Simulation summary

* NbO (Pm-3m, No. 221): PBEsol lowest optical phonon at the zone centre (negative if imaginary) 163.0 cm⁻¹, mean linear thermal expansion coefficient at 300 K 4.958 10⁻⁶/K, mean Grüneisen parameter at 300 K 1.449, heat capacity at constant pressure at 300 K 40.44 J/(mol K), entropy at 298.15 K 39.62 J/(mol K); vs observed: linear thermal expansion coefficient 4.8 10⁻⁶/K (295 to 1123 K, quoted in a table), heat capacity 9.86 cal/(mol K) (298 K), standard entropy 50 J/(mol K) (298 K)
* KNaAl2Si2O8 (P1, No. 1): a learned potential, harmonic, on a structure that the potential relaxed and DFT didn't ratio of the lowest phonon gap's upper edge to its lower (1 if there is no gap) by a learned potential 1.02, zero-point energy by a learned potential 87.5 meV per atom, vibrational entropy at 298 K by a learned potential 246 J/(mol K)
* LiZnP (F-43m): PET-OMAD-S (machine-learned potential) mean linear thermal expansion coefficient at 300 K 16.63 10⁻⁶/K, mean Grüneisen parameter at 300 K 1.440, heat capacity at constant pressure at 300 K 66.42 J/(mol K), entropy at 298.15 K 73.74 J/(mol K)
* Y2PaCH4 (R3m, No. 160): PBEsol, quasi-harmonic to first order, at constant pressure heat capacity at constant pressure at 300 K by PBEsol 112.0 J/(mol K)
* HgInSbTe (R3m, No. 160): PBEsol, quasi-harmonic to first order, at constant pressure, with the electrons' part, if any heat capacity at constant pressure at 300 K by PBEsol 97.6 J/(mol K)
* HfAuAl (F-43m, No. 216), element: Au: PBEsol, harmonic ratio of the lowest phonon gap's upper edge to its lower (1 if there is no gap) by PBEsol 1.49, zero-point energy by PBEsol 31.8 meV per atom, vibrational entropy at 298 K by PBEsol 100.8 J/(mol K), mean frequency of Au's vibrations by PBEsol 119 cm⁻¹, mean force constant of Au by PBEsol 187 N/m, root-mean-square displacement of Au along one axis at 0 K by PBEsol 0.0292 Å
* zinc-blende BP (F-43m): PET-OMAD-S (machine-learned potential) mean linear thermal expansion coefficient at 300 K 2.803 10⁻⁶/K, mean Grüneisen parameter at 300 K 0.618, heat capacity at constant pressure at 300 K 30.26 J/(mol K), entropy at 298.15 K 21.52 J/(mol K); vs observed: linear thermal expansion coefficient 3.65 10⁻⁶/K (zincblende), heat capacity 29.6 J/(mol K) (300 K), standard entropy 6.4 cal/(mol K) (cubic, 298 K)
* ZrSiC2 (P3m1): PBEsol entropy at 298.15 K 63.12 J/(mol K)